Calculated properties

Crystal & Symmetry & System & Method & Mean atomic volume [Å3/atom] & observed \\
\hline
Ca₂AlNbO₆ & Fm3̄m & - & r2SCANh & 11 & - \\
Cd3HgTe4 & P-43m & - & PET-MAD-S 1.6 (machine-learned potential) & 35 & - \\
Zn₃Hg₂S₄Te & Imm2 & -0.8% biaxial strain in the (001) plane & PET-MAD-S 1.6 (machine-learned potential) & 24 & - \\
Tb₆OsO₁₂ & R3̄ & - & DFT-r2SCAN & 14 & - \\
La₂Mn₃IrSi₄ & P4̄m2 & - & DFT-r2SCAN & 18 & - \\
cadmoindite (In₂CdS₄) & - & - & revTPSS & 23 & volume 22.48 Å³/atom (diffraction) \\
alpha-KGdW₂O₈ & - & - & DFT-r2SCAN & 13 & - \\
CuFeGa₄O₈ & I4̄m2 & - & r2SCAN+U & 10 & - \\